DFT results

Q: What does r2SCAN give for Ba$_{3}$Gd$_{2}$O$_{7}$ (#139) (remark: has imaginary modes)?
A: The most negative phonon frequency is -106 cm-1.

Q: What does HSE06 give for In$_{6}$P$_{3}$AsSb$_{2}$ (#156) (-1.5% uniaxial strain along [1-100], other dimensions held)?
A: The theoretical electronic band gap is 0.00 eV.

Q: What does r2SCAN+U+rVV10 give for MgHfCl$_{6}$ (#163)?
A: The compression modulus is 17 GPa.

Q: What does r2SCAN+rVV10+SOC give for TaTi$_{5}$In$_{2}$ (#139)?
A: The ΔH$_{f}$ is -0.17 eV atom⁻¹.

Q: What does r2SCAN give for TiTa$_{5}$ (#65)?
A: The elastic constant C$_{44}$ is 71.5 GPa, the elastic constant C$_{55}$ is 65.1 GPa and the elastic constant C$_{66}$ is 42.9 GPa.

Q: What does PBEsol give for CaGd$_{3}$Se$_{4}$ (#65) (remark: not the ground state)?
A: The compression modulus is 70 GPa.

Q: What does r2SCAN give for ScCo2Ga3 (Cmcm)?
A: The ρ × λ (worst axis) is 21.1 ×10⁻¹⁶ Ω m².

Task: estimate the r2SCAN result for Ta$_{2}$Ru$_{5}$SiB$_{2}$ (#127).
Answer: ΔH$_{f}$ -0.68 eV atom⁻¹

Q: What does r2SCAN give for Dy$_{7}$Co$_{4}$InGe$_{12}$ (#83)?
A: The cobalt electric field gradient (V$_{zz}$) is 3.37 ×10²¹ V/m², the quadrupole asymmetry parameter for cobalt is 0.41, the absolute value of the nuclear quadrupole coupling constant of cobalt is 34.2 MHz, the highest Co NQR frequency is 7.21 MHz, the indium electric field gradient (V$_{zz}$) is -10.7 ×10²¹ V/m² and the quadrupole asymmetry parameter for indium is 0.00.

Task: estimate the r2SCAN result for gallium substituting for tin in Ba$_{3}$Rh$_{4}$Sn$_{4}$ (#121) (1 in 12).
Answer: substitution energy 0.28 eV

Task: estimate the r2SCAN result for Ag3Sn (Pm-3m).
Answer: cell volume per atom 18.9 Å3/atom
In experiments on Ag3Sn (Pmmn), the volume is 18.49 Å³/atom (diffraction).

Task: estimate the r2SCAN+U+rVV10 result for VCl$_{2}$·2H$_{2}$O (#12).
Answer: spacing between the uppermost valence band and the next one of like spin 0.18 eV

Task: estimate the optPBE-vdW result for In$_{6}$TeSe$_{2}$S$_{3}$ (#156) (-2% uniaxial strain along [11-20]).
Answer: cell volume per atom 30.4 Å3/atom

Q: What does PBEsol give for Sr$_{2}$Ag$_{3}$ (#71)?
A: The lowest zone-center optical phonon frequency (negative if imaginary) is 51.82 cm-1, the electron-phonon coupling parameter is 0.249 and the electronic mean free path ℓ at room temperature is 11.89 nm.

Task: estimate the r2SCAN+U result for MgCoO$_{2}$ (#156).
Answer: density 4.03 g/cc and energy above the convex hull of competing phases 61 meV atom⁻¹

Task: estimate the r2SCAN+rVV10 result for AgAlSnTe$_{4}$ (#82) (at 300 K).
Answer: κ$_{L}$ along a 2.1 W m⁻¹ K⁻¹, lattice thermal conductivity along [010] 2.1 W m⁻¹ K⁻¹ and c-axis lattice thermal conductivity 2.3 W m⁻¹ K⁻¹